First-principles data

We ran r²SCAN on La2ScCu (space group P4mm) and found that its energy above hull is 94 meV/atom, its cohesive energy is 3.99 eV/atom, its states at Fermi level is 1.10 per eV per atom, its unenhanced Sommerfeld coefficient is 10.36 mJ/(mol K²) and its density is 5.95 g/cm³.
We ran r2SCAN+U on LaNiO3 (space group Pm-3m) and found that its energy above hull is 21 meV/atom, its states at Fermi level is 0.11 per eV per atom, its unenhanced Sommerfeld coefficient is 1.25 mJ/(mol K²) and its density is 7.26 g/cm³. Experiment gives LaNiO3 (R-3c) a Sommerfeld coefficient of 11.7 mJ/(mol K²) (on a single crystal). Experiment gives LaNiO3 (rhombohedral, R-3c) a density of 7.219 g/cm³.